Simulation summary

BiCd2O6P (Cmc2_1); DFT (r2SCAN); volume: 13.6 Å³ per atom
Ga8In2Tl2Cu3 (I4/mmm); DFT (PBEsol); volume: 19.4 Å³ per atom
Co5O8 (Imm2); r²SCAN+U; volume: 9.9 Å³ per atom
TiMgH4 (R-3m); DFT (r2SCAN); volume: 7.7 Å³ per atom
D022 titanium trialuminide; DFT (PBE); volume: 15.9 Å³ per atom
NaMoO3 (P63/mmc); DFT (r2SCAN); volume: 12.7 Å³ per atom
Mn2PN3 (P31); r²SCAN+rVV10; volume: 10.7 Å³ per atom
Cs2HgO2 (I4/mmm); PBE+D3; volume: 29.5 Å³ per atom [measured: volume = 27.46 Å³/atom (diffraction)]
Ga2La (P6/mmm); DFT (PBE); volume: 24.3 Å³ per atom [measured: volume = 23.71 Å³/atom (diffraction)]
AgIn3 (P-3m1); PBE+D3(BJ); volume: 23.4 Å³ per atom
Si3O4Br2Cl2 (I4_1); DFT (r2SCAN); volume: 29.2 Å³ per atom
Fe4CrB2Si (I4/mcm), 5 GPa; MACE-MPA-0 (machine-learned potential); volume: 9.4 Å³ per atom
Na3CrO8 (P2); DFT (PBE); volume: 16.6 Å³ per atom
MoWNSi (Pmm2); DFT (PBEsol); volume: 12.6 Å³ per atom
alpha-molybdenum diboride, 5 GPa; DFT-LDA; volume: 8.3 Å³ per atom [measured: MoB2 (P6/mmm) at ambient pressure: volume = 8.27 Å³/atom (diffraction)]
TiNaH4 (P4/mmm); DFT (r2SCAN); volume: 8.9 Å³ per atom